DFT results

* ScIr3B2 (P6/mmm): DFT-r2SCAN resistivity times mean free path along worst axis 25.3 ×10⁻¹⁶ Ω m²
* Tm(SeO$_{3}$)Cl (Pnma): DFT-r2SCAN bulk modulus 48 GPa
* K$_{2}$FeSe$_{2}$ (Ibam): r2SCAN+rVV10 computed least direct gap 1.32 eV
* Rh$_{4}$Sn$_{3}$Si (Pm): DFT-r2SCAN nearest neighbours (Rh–Si) 2.41 Å, nearest neighbours (Rh–Sn) 2.57 Å
* Li2CoW2O8 (P-1): r2SCAN+U electron density of states mass 7.2 m_e, effective density of conduction states at 300 K 4.8e+20 per cm³, distance to the next conduction band of its spin 0.16 eV, hole mass 6.8 m_e, hole density of states mass 7.6 m_e, effective density of valence states at 300 K 5.3e+20 per cm³
* ScHfIr2 (P4/mmm): DFT-PBEsol lowest optical phonon at the zone centre (negative if imaginary) 83.28 cm⁻¹, resistivity from phonons at 300 K (in the basal plane) 20.99 μΩ cm, resistivity from phonons at 300 K (along c) 7.158 μΩ cm, electron-phonon coupling constant λ 0.361, electrons' mean free path at 300 K 12.44 nm
* Ba$_{2}$Pt$_{2}$In (C2/c): DFT-r2SCAN elastic constant (C44) 22.5 GPa, elastic constant (C55) 27.7 GPa, elastic constant (C66) 23.3 GPa, elastic constant (C15) -4.2 GPa, elastic constant (C25) 1.4 GPa, elastic constant (C35) -2.3 GPa
* film of amorphous Ho$_{2}$O$_{3}$ on 4H-SiC: dielectric-dependent PBE0 (remark: a learned potential made the glass; 4f levels left out) computed insulator gap 5.244 eV
* Mg$_{4}$CdS$_{5}$ (I$\bar{4}$m2), S-on-Cd antisite (SCd): r2SCAN with HSE06 band edges transition level above valence band (-1/-2) 2.46 eV, transition level below conduction band (-1/-2) 1.28 eV
* HfZr3Mo2Si4 (Cm): DFT-PBEsol density of states within about 0.4 eV of the Fermi level 0.399 states/eV per atom, energy relative to the Amm2 order 0.190 meV/atom
* PbOsO3 (Fd-3m): DFT-r2SCAN electrons per atom (filled shells, O 2p) 4.9, band centre from the Fermi level (filled shells, O 2p) -5.39 eV
* CsAuS3 (C2/c): mBEEF computed band gap 2.57 eV
* Sr$_{3}$ScBi$_{3}$ (C2/m): r2SCAN+rVV10 shear modulus 12.9 GPa, Young's modulus 33.9 GPa, Poisson ratio 0.32, density 5.73 g/cm³, hydrostatic bulk modulus 30.9 GPa, universal anisotropy index 0.93
* Rh$_{2}$Sn$_{3}$Ge (Fmm2), at the lattice parameters of Rh$_{2}$InSn$_{3}$: rev-vdW-DF2 density of states within about 0.2 eV of the Fermi level 0.434 states/eV per atom
* HfZrCSe (P-6m2): DFT-r2SCAN nearest neighbours (Hf–C) 2.29 Å, nearest neighbours (Zr–C) 2.35 Å, nearest neighbours (Hf–Se) 2.77 Å, nearest neighbours (Zr–Se) 2.79 Å
* V$_{2}$Mo$_{5}$ (C2/m): DFT-r2SCAN elastic constant (C11) 430 GPa, elastic constant (C12) 152 GPa, elastic constant (C13) 177 GPa, elastic constant (C22) 455 GPa, elastic constant (C23) 151 GPa, elastic constant (C33) 432 GPa
* hexagonal MoN(11$\bar{2}$0)/tetragonal MnF$_{2}$(101) interface: r2SCAN+rVV10 shortest distance across 2.08 Å, interface dipole -0.28 eV
* C$_{9}$H$_{17}$NO$_{6}$ (P2$_{1}$): r2SCAN+rVV10 volume 7.7 Å³/atom; vs measured: volume 8.29 Å³/atom (293 K, diffraction)
* monoclinic hafnium oxide (P2$_{1}$/c), complex of a Ca-for-Hf substitution and a F-for-O substitution (CaHf–FO): PBE0 (remark: the host may rearrange around Ca_Hf–F_O(+1)) transition level above valence band (+1/-1) 1.33 eV
* CePaN2 (R-3m): DFT-HSE06 computed band gap 0.00 eV
* Mg$_{2}$Ag$_{5}$Al (Pbam): DFT-r2SCAN states at the Fermi level per eV per atom of its element (Ag 4d) 0.035, states at the Fermi level per eV per atom of its element (Al 3p) 0.44
* NaBa$_{4}$Pu$_{3}$O$_{12}$ (C2/m): DFT-r2SCAN volume 16.4 Å³/atom
* La3GaN (Imma): r2SCAN+rVV10 permittivity at 633 nm (ε1) -4.2, permittivity at 633 nm (ε2) 19
* amorphous Al$_{2}$O$_{3}$/Ir$_{3}$Lu interface: DFT-r2SCAN (remark: a learned potential made the glass) work function of the parted electrode 3.07 eV, unrelaxed work of separation 2.69 J/m²